DFT results

pure Ag3Sn / r2SCAN / volume change vs. the unreacted elements -5.20 % / heat of formation (ΔH_form) -5.16 kJ/mol / energy above the convex hull of competing phases -5.2 kJ/mol / Young's modulus 72.1 GPa / bulk modulus B 89 GPa / shear modulus (μ) 26 GPa
MoMnFeAl in F-43m / r2SCAN / hull distance 99 meV/atom / cohesive energy 4.39 eV atom⁻¹ / electronic DOS g(EF) 0.36 per eV per atom / bare electronic specific heat coefficient γ 3.40 mJ/(mol K²) / density 7.23 g/cm^3
VCu2Al in Fm-3m / PBEsol+DMFT / Sommerfeld constant 34.616 mJ/(mol K²)
Sn2Ni2Sr2N in C2/m, monoclinic / PBEsol+DMFT / Sommerfeld constant 11.053 mJ/(mol K²)
LaIr2Si2 in P4/nmm / r2SCAN / hull distance 22 meV/atom / cohesive energy 6.61 eV atom⁻¹ / electronic DOS g(EF) 0.54 per eV per atom / bare electronic specific heat coefficient γ 6.30 mJ/(mol K²) / density 10.93 g/cm^3 / formation energy per atom including spin-orbit coupling -1.096 eV atom⁻¹; vs experiment: Sommerfeld coefficient = 8.1 mJ/(mol K²) (from the heat capacity, on a polycrystal)
Ga3Ni2Dy in P6/mmm, hexagonal / r2SCAN / hull distance 7 meV/atom / electronic DOS g(EF) 0.35 per eV per atom / bare electronic specific heat coefficient γ 4.98 mJ/(mol K²) / density 8.81 g/cm^3
PtCoAs in P4/nmm, tetragonal / PBEsol+DMFT / Sommerfeld constant 2.616 mJ/(mol K²)
NpCu2Cs3Br9 in C2/m, monoclinic / r2SCAN+rVV10 / hull distance 41 meV/atom / cohesive energy 3.42 eV atom⁻¹ / electronic DOS g(EF) 0.21 per eV per atom / bare electronic specific heat coefficient γ 7.3 mJ/(mol K²) / density 5.14 g/cm^3 / formation energy per atom including spin-orbit coupling -1.484 eV atom⁻¹